Simulation summary

| Crystal | Space group | Case | Method | Remark | Result | measured |
|---|---|---|---|---|---|---|
| CdZnS2 | I-42d | (001) surface, ending in Zn (out of CdZn) over 2 S, from the bulk band edges | HSE | - | VBM depth below vacuum 6.4 eV | - |
| Pb3Te2Cl2 | C2/m | - | r2SCAN+rVV10 shifted to the HSE06 gap | - | calculated absorption onset relative to the band gap 0.25 eV; direct-transition absorption onset at α = 10 × 10⁴ cm⁻¹ 2.18 eV; ideal PCE at 0.5 μm absorber thickness (direct transitions only) 24.8 % | - |
| orthorhombic Li<sub>2</sub>FeScO<sub>4</sub> | Imma | - | r2SCAN+U | - | average electron effective mass 2.10 m₀ | - |
| BeGeAs2 | I-42d | - | r2SCAN0 | - | calculated direct band gap 2.476 eV | - |
| GdCoGa2 | Cmmm | - | r²SCAN | - | fractional change in magnetic moment per fractional change in volume 0.46; bulk modulus under hydrostatic loading 92.5 GPa | - |
| K7ZrP4 | Pmn21 | - | r2SCAN+rVV10 | - | saturation magnetic polarisation J<sub>s</sub> 0.032 T; spin polarization at E<sub>F</sub> -100 % | - |
| monoclinic Cs<sub>2</sub>LiCr(CN)<sub>6</sub> | P2<sub>1</sub>/c | - | r²SCAN | - | hole effective mass along the b axis 6.9 m₀; m*<sub>h</sub>,a 7.0 m₀ | - |
| monoclinic BaMoO<sub>4</sub> | P2<sub>1</sub>/c | - | r2SCAN+U | - | bulk modulus B 50 GPa | BaMoO4 (scheelite, I41/a): bulk modulus 56 GPa (high-pressure synchrotron powder X-ray diffraction) |
| Dy2S3 | Pnma | at 300 K | r²SCAN | - | median mean free path Λ of thermal energy carriers 26 nm; median phonon group velocity (heat-carrying modes) 2.3 km/s; median relaxation time of heat-carrying phonons 11 ps | - |
| monoclinic CuCo<sub>3</sub>(PO<sub>4</sub>)<sub>4</sub> | Pm | - | r2SCAN+U | - | shortest P–O bond length 1.50 Å; shortest Cu–O bond length 1.80 Å; shortest Co–O bond length 1.85 Å | - |
| rhombohedral BaRh(BO<sub>3</sub>)<sub>2</sub> | R-3 | - | r²SCAN | - | electron effective mass in the ab plane 2.8 m₀; m<sub>e</sub>*[001] 3.0 m₀ | - |
| rhombohedral Cs<sub>2</sub>NaMo<sub>3</sub>F<sub>12</sub> | R-3m | - | r2SCAN+U | - | average electron effective mass 1.10 m₀ | - |
| hexagonal RhSCl | P6<sub>3</sub>mc | carriers: electrons | HSE06 with spin-orbit coupling where it matters, at 300 K | - | m*<sub>DOS</sub>,e (HSE06) 3.37 m₀ | - |
| La<sub>3</sub>Nb<sub>0.7</sub>Sb<sub>0.3</sub>O<sub>7</sub> | Cmcm | random alloy | r²SCAN | The cell didn't keep the structure that is given, since the atoms of one kind of site moved 0.17 Å together, so its values are those of a distorted form | mean Nb–O bond distance in the given structure 2.00 Å; mean Sb–O bond distance in the given structure 2.00 Å | - |
| tetragonal CuAlS<sub>2</sub>(103) covered by cubic SrPd<sub>2</sub>(111) | - | - | r2SCAN+rVV10 | - | minimum distance across the interface d<sub>min</sub> 2.30 Å; interface dipole Δ -2.72 eV | - |
| cubic Sr<sub>2</sub>ZnGa | Fm-3m | - | r²SCAN | - | formation energy from the elements -0.3 eV atom⁻¹ | - |
| tetragonal HfAu<sub>5</sub>Zn<sub>4</sub> | P4/mmm | (110)-oriented surface, 4.4-Å-thick slab | r²SCAN | - | electronic density of states near the Fermi level (within about 0.2 eV) 0.514 states/eV per atom | - |
| orthorhombic TiVSi | Pnma | - | r²SCAN | - | L* 76; CIE 1976 a* coordinate 1; b* coordinate in CIELAB colour space 1; colour coordinate C* (CIELAB) 1 | - |
| cubic Mg<sub>3</sub>N<sub>2</sub> | - | phosphorus at the nitrogen position, at (0, 0, 0), Wyckoff 8a | HSE | - | (+/0) donor level above the valence band 0.48 eV; (+/0) donor level below the conduction band 2.27 eV | - |
| Ir2PtCu | P4/mmm | - | SevenNet-l3i5 (machine-learned potential) | without LO-TO splitting | highest Γ-point phonon frequency 247 cm^-1 | - |
| monoclinic MgSiO<sub>3</sub> | C2/m | - | HSE | - | calculated energy band gap 6.6 eV | MgSiO3 (enstatite, Pbca): band gap 8.8 eV (300 K, normal-incidence specular reflectance) |
| tetragonal MnCu<sub>4</sub>ZnInGa | P4/mmm | - | TM | - | magnetic moment per atom 0.4 μ_B/atom | - |
| tetragonal NaLiRaSnS<sub>4</sub> | I-4 | - | HSE06+BSE | - | binding energy of the lowest zero-momentum exciton 0.567 eV; reflectance at 589 nm 16.40 %; RI at 589 nm 2.361 | - |
| monoclinic Cs<sub>3</sub>LaBr<sub>6</sub> | C2/c | - | r2SCAN+rVV10 shifted to the HSE06 gap | - | long-wavelength index of refraction 1.72; electronic dielectric constant 2.96; RI at 589 nm 1.75; birefringence Δn at long wavelengths 0.013; refractive-index anisotropy at 589 nm 0.015; Abbe value 35 | - |